First-principles data

With r2SCAN, we obtain for diamond cubic tin a density of electronic states g(E) within roughly 0.4 eV on either side of the Fermi level of 0.055 states/eV per atom and a highest Gamma-point phonon wavenumber of the calculated cell of 188.9 cm^-1. With HSE06, we obtain for KNiRuO4 (Pm, #6) a formation energy per atom of -1.27 eV per atom. Calculations on Mo2ZrTiN4 (P4mm) with r2SCAN yield a density of electronic states g(E) within roughly 0.2 eV on either side of the Fermi level of 0.612 states/eV per atom. With r2SCAN+rVV10, we obtain for CsHg4Cl5 (C2/m) a cell volume per atom of 28.5 Å³ per atom. Calculations on BaInGeH (P3m1) with r2SCAN yield a bulk modulus B of 43 GPa. Calculations on Li2ZrTeO6 (R3, #146) with r2SCAN yield a cell volume per atom of 10.7 Å³ per atom. Experimentally, it has a volume of 10.69 Å³/atom (diffraction). With PBEsol, we obtain for MgCdBeS3 (P3m1) a calculated band gap Eg of 2.07 eV. With r2SCAN, we obtain for SmPd6In (Fm-3m) (remark: 4f moments left out) a magnetic moment per atom of 0.00 Bohr magnetons per atom. Calculations on CeYS2 (R-3m, #166) with PBE yield a cell volume per atom of 22.2 Å³ per atom. With MACE-MPA-0 (machine-learned potential), we obtain for MgCu2-type ScAl2 a cell volume per atom of 18.3 Å³ per atom. With r2SCAN+U, we obtain for Na5Co2F12 (P-1, #2) a density ρ of 3.25 g/cm³ and an E_compound − E_competing phases of 5 meV/atom. With HSE06, we obtain for Li2Y2CdTe5 (P3m1, #156) a formation energy per atom of -1.31 eV per atom. Calculations on SrGaSiH (P3m1, #156) (biaxial ε∥ = -2%, (0001) plane) with r2SCAN+D3(BJ) yield a CBM effective mass of 0.31 mₑ. With r2SCAN+rVV10, we obtain for La2Ni2I (P-6m2) a transport spin polarisation Pt (negative for minority spin) of 0.0 %. Calculations on double perovskite Ba2CoReO6 with r2SCAN yield a μ0M of 0.00 T. With LDA, we obtain for CsCl-type RuGa a density of electronic states g(E) within roughly 0.2 eV on either side of the Fermi level of 0.902 states/eV per atom and a mean magnitude of the group velocity on the Fermi surface of 4.780 10⁵ m/s. Calculations on Si:B (N_B = 10^20.04 cm⁻³, T_growth = 700 °C) with our DFT code (r2SCAN) yield a log10 of the p-type carrier density in 1/cm³ of 20.04 and a supersaturation in energy terms of 0.353 eV. With PBEsol, we obtain for AgAl3 (C2/m, #12) (biaxial ε∥ = -1.6%, (001) plane) an a of 18.22 Å, a b-axis length of 2.875 Å, a unit cell dimension c of 4.917 Å, a density ρ of 4.894 g/cm³, an average nearest-neighbor distance ⟨dNN⟩ of 2.760 Å and a smallest first-neighbour distance of aluminum of 2.754 Å. With VASP (PBE+U), we obtain for Li–O in 30 nm of Al1Ga19In16N36 a defect level above the VBM of 0.7191 eV, a capture barrier for electrons of 0.148 eV and a log10 of the Shockley–Read–Hall lifetime of -7.64 s. Calculations on ZnGeP2S6 (R3, #146) with HSE06 yield a calculated band gap Eg of 2.56 eV. With r2SCAN, we obtain for Be2BrF3 (P21, #4) a cell volume per atom of 15.6 Å³ per atom. With r2SCAN, we obtain for NbCoB2 (Pnma) (no spin) a density ρ of 7.59 g/cm³, a cohesive energy of 6.49 eV per atom and a DOS at EF of 0.36 per eV per atom. With HSE06, we obtain for sodium metasilicate (Cmc21, #36) a calculated Eg^dir of 6.12 eV. Calculations on CrPS3 (C2/m) (double counting: following, kelvin: 600) with PBEsol+DMFT at 600 K, paramagnetic yield a PM-phase electronic gap within DMFT of 0.6 eV, a largest long-lived local moment along one axis in paramagnetic DMFT of 3.9 μB and a highest DMFT-calculated instantaneous local moment along the quantization axis of 4.01 μB.